Computed values

Crystal & Symmetry & System & Functional & Remark & Result & experiment \\
\hline
alpha-Ti & P63/mmc & - & rev-vdW-DF2 & - & aggregate shear modulus 46.5 GPa; isotropic Young's modulus 123 GPa; ν_iso 0.324; elastic stiffness c11 181 GPa; elastic stiffness c12 84.5 GPa; elastic stiffness c13 81.2 GPa & shear modulus 44 GPa, Young's modulus 120 GPa (hcp), Poisson's ratio 0.34 (>99% purity), C11 160 GPa (single crystal), C12 92 GPa (hcp alpha, single crystal, ultrasonic), C13 68 GPa (hcp, 4 K) \\
SrRuAs & P4/nmm, no. 129 & - & rVV10 & without LO-TO splitting & highest Γ-point phonon frequency 241 cm-1 & - \\
ScHfFe4 & F-43m, no. 216 & - & DFT-r2SCAN & - & volume scaling exponent of the magnetic moment 1.00; bulk modulus 140 GPa & - \\
BaSrMgB2S6 & Cm, no. 8 & +2% biaxial strain in (100), no Poisson relaxation & DFT-r2SCAN & - & softest optical mode frequency at q = 0 (negative if unstable) -54.60 cm-1; direction-averaged optical dielectric constant 4.568; isotropically averaged refractive index n(λ → ∞) 2.137 & - \\
Zr2Fe2Al & Immm, no. 71 & - & SevenNet-l3i5 (machine-learned potential) & - & bulk modulus K 126 GPa & - \\
Mn5Si3-type Y5Si3 (10-11) & - & terminated by half a layer of Y, with Si, Y, YSi, Y, Si and 2 Y beneath & DFT-r2SCAN & - & tensile surface stress τ averaged over in-plane directions 0.9 N/m & - \\
Ni4AlSi & Pmc21, no. 26 & - & DFT-r2SCAN & - & DOS(EF) 0.34 per eV per atom & - \\
HfFeAl2 & P21/m, no. 11 & - & DFT-r2SCAN & - & Fermi-level DOS including spin-orbit effects 0.36 per eV per atom; cohesion energy calculated with SO coupling 4.79 eV/atom & - \\
YbAu3 & Pmmn, no. 59 & - & DFT-r2SCAN & - & interband imaginary permittivity ε″ at 0.5 eV 108; interband imaginary permittivity ε″ at 0.75 eV 59; interband imaginary permittivity ε″ at 1 eV 39; interband imaginary permittivity ε″ at 1.25 eV 25; interband imaginary permittivity ε″ at 1.5 eV 19; interband imaginary permittivity ε″ at 2 eV 13 & - \\
Ru2I3Br3 & Pm & - & r2SCAN+rVV10 & - & ruthenium 4d density of states at the Fermi energy per eV per ruthenium atom 0.37; iodine 5p density of states at the Fermi energy per eV per iodine atom 0.14; bromine 4p density of states at the Fermi energy per eV per bromine atom 0.077 & - \\
K3EuGe3O8(OH)2 & Pnma, no. 62 & - & r2SCAN shifted to the HSE06 gap & - & E_onset (direct absorption, α = 1/μm) 4.25 eV; calculated excess of the optical onset over the energy gap 0.12 eV; E_onset (direct absorption, α = 10/μm) 4.30 eV; optical absorption coefficient for vertical transitions at a wavelength of 589 nm 0.00 per μm; photovoltaic efficiency limit of a 0.5 μm film from direct optical transitions 0.0 % & - \\
BaSrGdNbO6 & P21 & - & DFT-HSE06 & - & calculated energy gap 4.63 eV & - \\
Na3Sc2USe6 & C2/m, no. 12 & - & DFT-HSE06 & - & calculated energy gap 0.88 eV & - \\
sodium orthothiosilicate (Na4SiS4) & P-421c, no. 114 & - & DFT-r2SCAN & - & ab-plane hole mass 1.9 m_e; hole effective mass along the c axis 2.8 m_e & - \\
film of fcc copper(111) on CsCl-type TmTl(111) & - & - & r2SCAN+rVV10 & - & work of separation W_sep 2.32 J m⁻²; shortest interfacial contact distance 2.63 angstrom; work function difference (film minus the substrate) 0.70 eV & - \\
Rb3BP2 & C2/c & - & r2SCAN and r2SCAN+rVV10 & - & highest LO frequency of the IR-active modes 1172 cm-1 & - \\
PbHfS3 & Pnma, no. 62 & - & DFT-HSE06 & - & calculated energy gap 2.16 eV & - \\
Cu2In2Te3S & C2, no. 5 & uniaxial strain ε = +2.4% along [001] & WC & doubtful: the gap is so narrow that the bands may be crossed or inverted & calculated direct gap Eg,dir 0.059 eV & - \\
AgCuO2 & C2/m, no. 12 & - & DFT-r2SCAN & - & formation energy from the elements -0.48 eV/atom & - \\
Cs2NaVO4 & P21/m & electrons & r2SCAN + spin-orbit coupling & - & 600 K Seebeck coefficient when doped to 1e+18 carriers per cubic centimeter -761 uV/K; 600 K Seebeck coefficient when doped to 1e+19 carriers per cubic centimeter -562 uV/K; 600 K Seebeck coefficient when doped to 1e+20 carriers per cubic centimeter -364 uV/K; 600 K Seebeck coefficient when doped to 1e+21 carriers per cubic centimeter -170 uV/K & - \\
L21 YAg2In (110) & - & YAg2In-terminated, with YAg2In beneath & DFT-r2SCAN & - & surface energy σ 1.14 J m⁻² & - \\
ScZr3Pd12 & P4/mmm, no. 123 & - & DFT-r2SCAN & - & worst-axis ρ0λ 57.4 ×10⁻¹⁶ Ω m² & - \\
Sr4Pt3Zn & Pmm2 & - & DFT-r2SCAN & - & absorption cross section per particle volume (C_abs/V) for a small sphere immersed in water, 400 to 700 nm 19 μm²/μm³; absorption cross section per particle volume (C_abs/V) for a small sphere immersed in water, 700 to 1350 nm 9.0 μm²/μm³ & - \\
TiTa2C2 & C2/c, no. 15 & - & DFT-r2SCAN & - & reflectance at 450 nm 45 %; reflectance at 550 nm 51 %; reflectance at 633 nm 50 %; reflectance at 650 nm 50 % & - \\